PbNb2O6 (R3m), no spin by r2SCAN+rVV10 => ρ_calc 6.44 g/cm3, cohesive energy per atom 6.30 eV/atom; vs experiment: PbNb2O6 (phase not stated): density = 6.6 g/cm³ (298 K)
amorphous Ge30Sb17S28Se25 by r2SCAN+rVV10 (remark: a learned potential made the glass) => volumetric mass density 4.302 g/cm3, Young modulus 23.792 GPa, average coordination number 2.797, average bond length 2.451 angstrom, per-atom formation energy -0.166 eV/atom
CsSrAsO3 (P213) by DFT-r2SCAN => ρ_calc 4.22 g/cm3, ΔE vs. competing phases -2 meV atom⁻¹, cohesive energy per atom 4.48 eV/atom
BeZnSnPbP4 (I-4) by DFT-r2SCAN => ρ_calc 5.005 g/cm3, mean distance to the closest neighbouring atom 2.311 angstrom, cell length a 5.570 angstrom, c 11.21 angstrom, mean bond length between the P site and its 4 nearest neighbours 2.427 angstrom
AgCdInS3 (Cc) by DFT-r2SCAN => ρ_calc 4.79 g/cm3, ΔE vs. competing phases 12 meV atom⁻¹, cohesive energy per atom 3.16 eV/atom
Ni2ScNbO6 (R3) by r2SCAN+U => ρ_calc 5.35 g/cm3, ΔE vs. competing phases 76 meV atom⁻¹
β-ZnMoO4 by DFT-r2SCAN => ρ_calc 5.72 g/cm3, ΔE vs. competing phases -26 meV atom⁻¹, cohesive energy per atom 5.06 eV/atom; vs experiment: ZnMoO4 (P-1): density = 4.34 g/cm³
TiO2 (P42/nnm) by DFT-r2SCAN => ρ_calc 2.66 g/cm3, ΔE vs. competing phases 318 meV atom⁻¹, cohesive energy per atom 6.46 eV/atom; vs experiment: TiO2 (phase not stated): cohesive energy = 6.45 eV per atom (heats of formation); TiO2 (tetragonal): density = 4.23 g/cm³ (298 K)
CaGaTiN3 (Cc) by DFT-r2SCAN => ρ_calc 4.10 g/cm3, ΔE vs. competing phases 51 meV atom⁻¹, cohesive energy per atom 5.26 eV/atom
InSb (I4/m) by DFT-PBEsol => ρ_calc 7.236 g/cm3, mean distance to the closest neighbouring atom 3.026 angstrom, cell length a 11.78 angstrom, c 3.132 angstrom, mean bond length between the Sb site and its 8 nearest neighbours 3.266 angstrom; vs experiment: InSb (F-43m): density = 5.789 g/cm³ (single crystal, 293 K)
LiLa3HfTiO9 (P3c1) by DFT-r2SCAN => ρ_calc 6.82 g/cm3, ΔE vs. competing phases 38 meV atom⁻¹, cohesive energy per atom 6.87 eV/atom
D019 Fe3Ga by DFT-r2SCAN => ρ_calc 8.11 g/cm3, ΔE vs. competing phases 39 meV atom⁻¹, cohesive energy per atom 4.29 eV/atom, total DOS at the Fermi energy 0.48 per eV per atom
half-Heusler ZrCoSb (F-43m) by DFT-r2SCAN => ρ_calc 8.093 g/cm3, mean distance to the closest neighbouring atom 2.627 angstrom, cell length a 6.066 angstrom, mean Sb–neighbor distance (4 nearest neighbors) 2.627 angstrom; vs experiment: a = 6.068 Å (half-Heusler)
MgAl2GeO6 (P-3m1) by r2SCAN+D3(BJ) => ρ_calc 3.958 g/cm3, mean distance to the closest neighbouring atom 1.822 angstrom, cell length a 2.954 angstrom, c 13.71 angstrom, mean bond length between the Mg site and its 6 nearest neighbours 2.043 angstrom
V2GaN (P63/mmc) by DFT-r2SCAN => ρ_calc 6.61 g/cm3, ΔE vs. competing phases 7 meV atom⁻¹, cohesive energy per atom 5.11 eV/atom, total DOS at the Fermi energy 0.68 per eV per atom
Li2GeO3 (P212121) by DFT-HSE06 => ρ_calc 3.358 g/cm3, mean distance to the closest neighbouring atom 1.817 angstrom, cell length a 4.121 angstrom, unit-cell parameter b 6.523 angstrom, c 9.899 angstrom, mean Li–neighbor distance (2 nearest neighbors) 1.988 angstrom; vs experiment: Li2GeO3 (Cmc21): density = 3.5 g/cm³ (single crystal, 293 K, ultrasonic velocity)
InSiAs (Imm2) by r2SCAN+rVV10 => ρ_calc 4.80 g/cm3, ΔE vs. competing phases 93 meV atom⁻¹, cohesive energy per atom 3.66 eV/atom
Cu4Mo5O17 (P-1) by r2SCAN+U => ρ_calc 5.26 g/cm3, ΔE vs. competing phases 16 meV atom⁻¹
RhPtCu2Te8 (C2/m) by DFT-r2SCAN => ρ_calc 7.821 g/cm3, mean distance to the closest neighbouring atom 2.636 angstrom, cell length a 10.72 angstrom, unit-cell parameter b 7.947 angstrom, c 8.840 angstrom, β (conventional cell) 125.4 deg
amorphous Hf54Sr46 oxide by r2SCAN+rVV10 (remark: a learned potential made the glass) => density d 6.86 g/cm3
Mo4AuN2 (P63/mmc) by DFT-r2SCAN => ρ_calc 11.36 g/cm3, cohesive energy per atom 5.30 eV/atom, total DOS at the Fermi energy 0.624 per eV per atom
La3Ag3Bi4 (I-43d) by DFT-PBEsol => ρ_calc 9.687 g/cm3, mean distance to the closest neighbouring atom 2.961 angstrom, cell length a 10.26 angstrom, mean bond length between the Ag site and its 8 nearest neighbours 3.013 angstrom
SrFeTeO6 (C2) by DFT-r2SCAN => ρ_calc 4.96 g/cm3, ΔE vs. competing phases -15 meV atom⁻¹, cohesive energy per atom 4.66 eV/atom
HfC2O5 (P-1), no spin by r2SCAN+rVV10 => ρ_calc 4.79 g/cm3, cohesive energy per atom 6.67 eV/atom, total DOS at the Fermi energy 0.008 per eV per atom
NaSc2Se3 (P-3m1) by DFT-r2SCAN => ρ_calc 4.40 g/cm3, ΔE vs. competing phases 4 meV atom⁻¹, cohesive energy per atom 4.62 eV/atom, total DOS at the Fermi energy 0.31 per eV per atom
YTlSe2 (R-3m) by DFT-r2SCAN => ρ_calc 6.428 g/cm3, mean distance to the closest neighbouring atom 2.991 angstrom, cell length a 4.170 angstrom, c 23.23 angstrom, mean bond length between the Y site and its 6 nearest neighbours 2.880 angstrom; vs experiment: a = 4.2, c = 23.26 Å (α-NaFeO2 type); YTlSe2 (monoclinic): density = 6.34 g/cm³ (X-ray)
amorphous Sn70Mg30 oxide by r2SCAN+rVV10 (remark: a learned potential made the glass) => density d 5.84 g/cm3
FeGaAlRhO6 (R3) by r2SCAN+U => ρ_calc 5.97 g/cm3, ΔE vs. competing phases 53 meV atom⁻¹
ThRh4B4 (P42/nmc) by DFT-r2SCAN => ρ_calc 10.51 g/cm3, ΔE vs. competing phases 46 meV atom⁻¹, cohesive energy per atom 6.46 eV/atom, total DOS at the Fermi energy 0.35 per eV per atom
amorphous Nb2O5–La2O3 (53 mol% Nb2O5, 47 mol% La2O3) by r2SCAN+rVV10 (remark: a learned potential made the glass) => volumetric mass density 5.463 g/cm3, Young modulus 80.858 GPa, cation coordination number (mean) 6.595, average bond length 2.261 angstrom, per-atom formation energy -3.336 eV/atom
ErNiO3 (P21/c) by r2SCAN+U => ρ_calc 8.78 g/cm3, ΔE vs. competing phases -21 meV atom⁻¹
Na3ScBr6 (P-31c) by r2SCAN+rVV10 => ρ_calc 3.40 g/cm3, ΔE vs. competing phases 13 meV atom⁻¹, cohesive energy per atom 3.50 eV/atom